Calculated properties

Q: What does PET-OMAD-S (machine-learned potential) give for WC-type MoP?
A: The bulk modulus is 218 GPa.
Measurements on it find a bulk modulus of 213 GPa (WC-type hexagonal, powder, 300 K, high-pressure synchrotron XRD).

Task: estimate the DFT (LDA) result for delafossite CuAlO2 in R-3m.
Answer: volume 10 Å³ per atom
As measured, it has a volume of 10.04 Å³/atom (diffraction).

Task: estimate the r2SCAN+rVV10 result for RbBeP in Pnma.
Answer: energy of formation -0.6 eV per atom

Task: estimate the PBE+D3(BJ) result for neutral selenium on the tungsten site (Se_W) (next to 6 S) in WMoS2Se2 in P3m1 (36-site supercell).
Answer: computed gap between filled and empty levels 0.000 eV

Q: What does DFT (LDA) give for a neutral N vacancy in NbW2CN2 in P-6m2 (24-atom cell)?
A: The mean outward shift of the defect site's first shell of neighbours is 0.001 Å and the largest shift of a host atom is 0.033 Å.

Task: estimate the DFT-r2SCAN result for Mo4B2C3 in P63/mmc.
Answer: shear modulus 251.2 GPa and Young's modulus 605 GPa

Task: estimate the DFT-r2SCAN result for BaSrSn2N4 in I-4.
Answer: net moment 0.0 μB per atom

Task: estimate the DFT-PBE result for wurtzite ZnO in P63mc.
Answer: volume 12 Å³ per atom
Experimentally, it has a volume of 11.90 Å³/atom (298 K, diffraction).

Task: estimate the DFT-HSE06 result for Tl2NiSiS4 in I4/mcm.
Answer: computed band gap 1.0 eV

Q: What does DFT-HSE06 give for MgZnO2 in I-42d?
A: The computed least direct gap is 3.73 eV, the density is 4.25 g/cm³ and the energy above competing phases is 60 meV/atom.
Experiment gives MgZnO2 (alloy, P63mc) a band gap of 4.5 eV (film).

Q: What does DFT (LDA) give for Li2TeO4 in C2/c?
A: The density is 4.69 g/cm³.
As measured, Li2TeO4 (tetragonal, distorted inverse spinel, P4122) has a density of 4.48 g/cm³ (measured density).

Q: What does DFT-r2SCAN give for K2MnCrF6 in I4/mmm?
A: The energy of formation is -2.9 eV per atom.